Simulation summary

Ag₂Cs₃F₉Rb (P3̄m1) was studied in r²SCAN, where its maximum integrated spin magnetization within an atomic sphere equals 0.63 μB.
Within r²SCAN, Fe₂InPt₉ (P4/mmm) is found to have a maximum integrated spin magnetization within an atomic sphere of 3.62 μB.
Within r²SCAN, CuPu₂S₄Tl (Cmcm) is found to have a maximum integrated spin magnetization within an atomic sphere of 4.71 μB.
Within r²SCAN, Cs₅O₆Os (C2/m) is found to have a maximum integrated spin magnetization within an atomic sphere of 0.41 μB.
Np₂Te₆ThTl₃ (C2/m) was studied in r²SCAN+rVV10, where its maximum integrated spin magnetization within an atomic sphere equals 3.92 μB.
Within r²SCAN+U, CrO₉V₃ (C2/c) is found to have a maximum integrated spin magnetization within an atomic sphere of 2.34 μB, an avg. spin splitting (VBM − 1 eV to VBM) of 0.036 eV, a mean spin-splitting energy over the first 1 eV of the unoccupied bands of 0.031 eV and a ΔE (lowest non-altermagnetic order minus lowest altermagnetic order) of 0.6 meV per magnetic atom.
Au₈CrIn₂ (Immm) was studied in r²SCAN, where its maximum integrated spin magnetization within an atomic sphere equals 3.70 μB.
Within r²SCAN+rVV10, CoNbTe₂ (P2₁/c) is found to have a maximum integrated spin magnetization within an atomic sphere of 1.23 μB, an avg. spin splitting (VBM − 1 eV to VBM) of 0.048 eV, a mean spin-splitting energy over the first 1 eV of the unoccupied bands of 0.048 eV, a largest transport spin polarization of 6 % and a ΔE (lowest non-altermagnetic order minus lowest altermagnetic order) of -5.6 meV per magnetic atom.
Within r²SCAN, F₈Pb₂Tc (C2/m) is found to have a maximum integrated spin magnetization within an atomic sphere of 1.70 μB.
Cl₄FeKNa (P2₁) was studied in r²SCAN+U+rVV10, where its maximum integrated spin magnetization within an atomic sphere equals 3.49 μB, its avg. spin splitting (VBM − 1 eV to VBM) equals 0.003 eV, its mean spin-splitting energy over the first 1 eV of the unoccupied bands equals 0.005 eV and its ΔE (lowest non-altermagnetic order minus lowest altermagnetic order) equals -0.1 meV per magnetic atom.
Au2MnGe (Pmma) was studied in r²SCAN, where its maximum integrated spin magnetization within an atomic sphere equals 4.11 μB.
Within r²SCAN, CoY (Pm3̄m) is found to have a maximum integrated spin magnetization within an atomic sphere of 1.44 μB.
La8Fe2Co (P-1) was studied in r²SCAN, where its maximum integrated spin magnetization within an atomic sphere equals 0.28 μB.
Within r²SCAN+U, BaNpO₄Rb (I4mm) is found to have a maximum integrated spin magnetization within an atomic sphere of 1.75 μB.
Cl₂Cs₂NpS₂ (I4/mmm) was studied in r²SCAN+rVV10, where its maximum integrated spin magnetization within an atomic sphere equals 2.90 μB.
MnSi₂Zr (Immm) was studied in r²SCAN, where its maximum integrated spin magnetization within an atomic sphere equals 2.45 μB and its ΔE (lowest non-altermagnetic order minus lowest altermagnetic order) equals -22 meV per magnetic atom.
F₆GeNi (P3̄1c) was studied in r²SCAN+U, where its maximum integrated spin magnetization within an atomic sphere equals 1.77 μB.
Within r²SCAN, Al₂Pd₃Ti (P4/mmm) is found to have a maximum integrated spin magnetization within an atomic sphere of 0.76 μB.
CuO₃Se (P1̄) was studied in r²SCAN+U, where its maximum integrated spin magnetization within an atomic sphere equals 0.72 μB. Measurements on CuO3Se (monoclinic, P21/c) find an ordered moment of 0.46 μB (for Cu, 1.5 K, neutron diffraction).
Within r²SCAN+rVV10, Br₂GdO₂Y (P4mm) is found to have a maximum integrated spin magnetization within an atomic sphere of 6.84 μB.
GeMnV (P6̄2m) was studied in r²SCAN, where its maximum integrated spin magnetization within an atomic sphere equals 3.29 μB.
Within r²SCAN+U, K2Fe3(P2O7)2·2H2O (P21/c) is found to have a maximum integrated spin magnetization within an atomic sphere of 3.52 μB, an avg. spin splitting (VBM − 1 eV to VBM) of 0.001 eV, a mean spin-splitting energy over the first 1 eV of the unoccupied bands of 0.003 eV and a ΔE (lowest non-altermagnetic order minus lowest altermagnetic order) of 0.0 meV per magnetic atom.
Within r²SCAN, GdO₆OsRa₂ (Fm3̄m) is found to have a maximum integrated spin magnetization within an atomic sphere of 6.83 μB.
O₁₂PuRb₄U₃ (C2/m) was studied in r²SCAN+U, where its maximum integrated spin magnetization within an atomic sphere equals 3.59 μB.
NaCu2HfCl8 (P-1) was studied in r²SCAN+U+rVV10, where its maximum integrated spin magnetization within an atomic sphere equals 0.33 μB.
Within r²SCAN, CoNiPt₂Ti₂Zn₂ (P4̄m2) is found to have a maximum integrated spin magnetization within an atomic sphere of 1.63 μB.
Within r²SCAN, AlIrO₆Sc (P3̄1c) is found to have a maximum integrated spin magnetization within an atomic sphere of 1.05 μB.
Within r²SCAN+U, Fe₅Li₅O₁₂Ti₂ (C2) is found to have a maximum integrated spin magnetization within an atomic sphere of 3.98 μB.
Within r²SCAN+U, AsCuO₆Rh (Cc) is found to have a maximum integrated spin magnetization within an atomic sphere of 0.74 μB, an avg. spin splitting (VBM − 1 eV to VBM) of 0.035 eV and a mean spin-splitting energy over the first 1 eV of the unoccupied bands of 0.046 eV.
Br₈NaSc₃ (Cmc2₁) was studied in r²SCAN+rVV10, where its maximum integrated spin magnetization within an atomic sphere equals 0.46 μB and its ΔE (lowest non-altermagnetic order minus lowest altermagnetic order) equals -1.1 meV per magnetic atom.
Within r²SCAN, S₂Se₂V₅ (C2/m) is found to have a maximum integrated spin magnetization within an atomic sphere of 1.98 μB.
Within r²SCAN+U+rVV10, Br₄InKMn (P2₁/m) is found to have a maximum integrated spin magnetization within an atomic sphere of 4.39 μB.